CsKS3U (C2/c) by r²SCAN+rVV10 -> field gradient Vzz (Cs) -3.60 ×10²¹ V/m², field gradient's asymmetry (Cs) 0.71, quadrupole coupling size (Cs) 0.298 MHz, highest NQR line (Cs) 0.061 MHz, field gradient Vzz (K) 1.64 ×10²¹ V/m², field gradient's asymmetry (K) 0.53
CuGe2P3 (Cc) by DFT (r2SCAN) -> bulk over shear modulus 1.52, longitudinal sound speed 6.23 km/s, transverse sound speed 3.68 km/s, mean sound speed 4.08 km/s, Debye temperature 454 K, minimum lattice thermal conductivity 1.1 W/(m K) [experimental value: CuGe2P3 (sphalerite, F-43m): Debye temperature = 710 K (calorimetric, high-temperature limit, approximate, from heat capacity at 180-550 K, heat flow calorimetry)]
Ag6ClF5 (C2/m) by DFT (r2SCAN) -> energy above hull 6 meV/atom, cohesive energy 2.98 eV/atom, density 6.98 g/cm³
cesium tetradecahydrononaborate (CsB9H14) (P-1) by DFT (r2SCAN) -> electrons per atom (filled shells, Cs 5p) 6.0, band centre from the valence band top (filled shells, Cs 5p) -7.37 eV, electrons per atom (filled shells, B 2p) 2.5, band centre from the valence band top (filled shells, B 2p) -3.70 eV, electrons per atom (filled shells, H 1s) 0.9, band centre from the valence band top (filled shells, H 1s) -3.91 eV
Ca4NBiTe (Cmcm) by vdW-DF-cx (remark: doubtful: it includes the strain energy of another functional's geometry) -> formation energy -1.29 eV per atom
La2SbTe (P4/mmm) by DFT (PBEsol) -> lowest optical phonon at the zone centre (negative if imaginary) 54.94 cm⁻¹, resistivity from phonons at 300 K (in the basal plane) 22.73 μΩ cm, resistivity from phonons at 300 K (along c) 21.39 μΩ cm, electron-phonon coupling constant λ 0.224, electrons' mean free path at 300 K 10.24 nm
BaO (P63/mmc) by DFT (r2SCAN) (remark: without LO-TO splitting) -> highest zone-center phonon frequency 252 cm⁻¹ [experimental value: BaO (Fm-3m): highest zone-centre phonon = 146 cm⁻¹ (infrared TO mode)]
GeRhSr (P4/nmm) by r²SCAN+rVV10 -> mean Bader charge (Sr) 1.23 e, mean Bader charge (Rh) -0.63 e, mean Bader charge (Ge) -0.59 e
TaFeGa (Imma) by DFT (r2SCAN) -> formation energy -0.25 eV per atom
Fe4GaHf (F-43m) by r²SCAN with spin–orbit coupling -> orbital moments (spins along a, Hf) -0.041 μB, orbital moments (spins along a, Fe) 0.049 μB
ZrTaC (P3m1) by DFT (r2SCAN) -> net magnetic moment 0.20 μB per atom
silver gallium ditelluride (AgGaTe2) (I-42d) by r²SCAN with the gap of HSE06, with independent particles -> film's extinction coefficient k at 365 nm 1.18, film's refractive index n at 365 nm 3.03
Ag5AlMg2 (Pbam) by DFT (r2SCAN) -> reflectance (450 nm) 70 %, reflectance (550 nm) 72 %, reflectance (633 nm) 71 %, reflectance (650 nm) 71 %
BiGd3O7 (Cmcm) by DFT (r2SCAN) -> largest spin moment within a sphere 6.89 μB, mean spin splitting in the top 1 eV of filled states 0.010 eV, mean spin splitting in the bottom 1 eV of empty states 0.002 eV
PdY3Zn2 (P4/mmm) by PET-OMat-S (machine-learned potential) -> lowest optical phonon at the zone centre (negative if imaginary) 66.32 cm⁻¹
LaMgON (Pca21) by DFT (r2SCAN) -> r2SCAN gap without the coupling 1.83 eV
Ba2Ga6PtRu (R-3m) by DFT (r2SCAN) -> reflectance (450 nm) 50 %, reflectance (550 nm) 49 %, reflectance (633 nm) 51 %, reflectance (650 nm) 51 %
Mg2SnSiP4 (I-4), As on Si's site by r²SCAN with HSE06 band edges -> zero phonon line (hole capture at charge 0) 1.59 eV, relaxation energy (hole capture at charge 0) 0.24 eV, mean phonon energy (hole capture at charge 0) 36 meV, lower bound on the Huang Rhys factor (hole capture at charge 0) 6.5, classical barrier to nonradiative capture (hole capture at charge 0) 1.94 eV, emission peak if radiative (hole capture at charge 0) 1.36 eV
AlHg2 (P63mc) by DFT-LDA -> volume 21.5 Å³ per atom
CsFeBr4 (Pnma) by r²SCAN+U+rVV10 -> energy above hull 11 meV/atom, density 3.84 g/cm³
Mo0.75W0.25Se2 on HfSe2 by r²SCAN+rVV10 -> binding energy 15.64 meV/Å², spacing 3.494 Å, interface dipole -0.05 eV
LaSc2Mg (Immm) by DFT (r2SCAN) -> volume 27.6 Å³ per atom
B2Cr5 (Cmmm) by DFT (r2SCAN) -> volume 10.1 Å³ per atom
Al4MnSe8Zn (P-4) by r²SCAN+rVV10 and HSE06 -> elastic constant (C16) 1.4 GPa
dipotassium barium hexanitrocuprate(II) (K2BaCu(NO2)6) (Fmmm) by r²SCAN+U -> nearest neighbours (N–O) 1.24 Å, nearest neighbours (Cu–N) 2.03 Å, nearest neighbours (Ba–O) 2.84 Å, nearest neighbours (K–O) 3.11 Å
Hf2TiAs3 (P-3m1) by DFT (r2SCAN) -> field gradient Vzz (Hf) 0.85 ×10²¹ V/m², field gradient's asymmetry (Hf) 0.22, quadrupole coupling size (Hf) 69.5 MHz, highest NQR line (Hf) 14.8 MHz, field gradient Vzz (Ti) -1.01 ×10²¹ V/m², field gradient's asymmetry (Ti) 0.83
GaHf2Ni9 (P4/mmm) by DFT (r2SCAN) -> bulk modulus 200 GPa
InPt2Zr2 (P42/mnm) by DFT (r2SCAN) -> nearest neighbours (Zr–Pt) 2.75 Å, nearest neighbours (Pt–In) 2.95 Å
Pd3CrTe8 (C2/m) by r²SCAN+rVV10 -> exfoliation energy 33.5 meV/Å², exfoliation energy 157 meV/atom, exfoliation energy without relaxing the layer 40.9 meV/Å², layer states at Fermi level 0.17 per eV per atom, layer work function 5.01 eV
SrPdBi (I41md) by r²SCAN+rVV10 -> states at the Fermi level per eV per atom of its element (Sr 4d) 0.20, states at the Fermi level per eV per atom of its element (Pd 4d) 0.27, states at the Fermi level per eV per atom of its element (Bi 6s) 0.015, states at the Fermi level per eV per atom of its element (Bi 6p) 0.55
arsenopyrite-type RuSSb, point defect Se_S, under the most favorable growth conditions for the defect by r²SCAN with HSE06 band edges -> formation energy with Fermi level in mid gap 0.12 eV
Ag2Ca2S6U (C2/m) by r²SCAN+rVV10 -> mean Bader charge (Ag) 0.46 e, mean Bader charge (Ca) 1.52 e, mean Bader charge (U) 2.17 e, mean Bader charge (S) -1.02 e